According to r2SCAN+U, double perovskite Ba₂CoWO₆ has a maximum atomic magnetic moment μ_max of 2.65 Bohr magnetons, a magnetization of 0.00 T and a min(E_non-FM) − EFM of -7 meV per magnetic atom. Experimentally, it has an ordered moment of 2 μB (cubic double perovskite, rock-salt ordered, powder, for Co, 2 K, neutron diffraction) and a saturation moment per atom of 0.21 μB (in a saturating field, 1.6 K, pulsed-field magnetization).
According to r²SCAN, Ba3Sr13Al8Ru8O48 in R3m has a maximum atomic magnetic moment μ_max of 1.49 Bohr magnetons, a magnetization of 0.00 T and a min(E_non-FM) − EFM of -77 meV per magnetic atom.
At the r²SCAN level, LiLaTl in P-6m2 shows a maximum atomic magnetic moment μ_max of 0.12 Bohr magnetons, a magnetization of 0.03 T, a magnitude of the spin polarisation of the Fermi-level density of states of 33 % and a min(E_non-FM) − EFM of 9 meV per magnetic atom.
At the r²SCAN level, Cs₂CoN in I4/mcm shows a maximum atomic magnetic moment μ_max of 1.89 Bohr magnetons, a magnetization of 0.08 T, a magnitude of the spin polarisation of the Fermi-level density of states of 42 % and a min(E_non-FM) − EFM of -283 meV per magnetic atom.